DFT (r2SCAN) run on MgTe (Fm-3m), +1.5% biaxial strain in the (111) plane finished: lattice thermal conductivity at room temperature, averaged over x, y and z = 3.375 W/(m·K), lattice thermal conductivity perpendicular to the c axis at room temperature = 3.233 W/(m·K), lattice thermal conductivity parallel to c (300 K) = 3.658 W/(m·K), average lattice thermal conductivity of the isotopically pure crystal at room temperature = 3.416 W/(m·K)
PET-MAD-S 1.6+D3(BJ) (machine-learned potential) run on skippenite (Bi2Se2Te) (R-3m), at 3 GPa finished: lattice thermal conductivity at room temperature, averaged over x, y and z = 3.028 W/(m·K), lattice thermal conductivity perpendicular to the c axis at room temperature = 3.351 W/(m·K), lattice thermal conductivity parallel to c (300 K) = 2.383 W/(m·K), average lattice thermal conductivity of the isotopically pure crystal at room temperature = 3.061 W/(m·K) [observed: Bi2Se2Te (R-3m): thermal conductivity 1.45 W/(m K) (n-type, conductivity 8.3e4 S/m), thermal conductivity 1.45 W/(m K) (n-type)]
DFT (r2SCAN) run on layered antiperovskite Na4OI2 finished: lattice thermal conductivity at room temperature, averaged over x, y and z = 1.236 W/(m·K), lattice thermal conductivity perpendicular to the c axis at room temperature = 1.492 W/(m·K), lattice thermal conductivity parallel to c (300 K) = 0.725 W/(m·K), average lattice thermal conductivity of the isotopically pure crystal at room temperature = 1.236 W/(m·K)
PET-OMAD-S (machine-learned potential) run on famatinite (Cu3SbS4) finished: lattice thermal conductivity at room temperature, averaged over x, y and z = 6.118 W/(m·K), lattice thermal conductivity perpendicular to the c axis at room temperature = 6.240 W/(m·K), lattice thermal conductivity parallel to c (300 K) = 5.875 W/(m·K), average lattice thermal conductivity of the isotopically pure crystal at room temperature = 6.167 W/(m·K) [observed: thermal conductivity 2.7 W/(m K) (300 K)]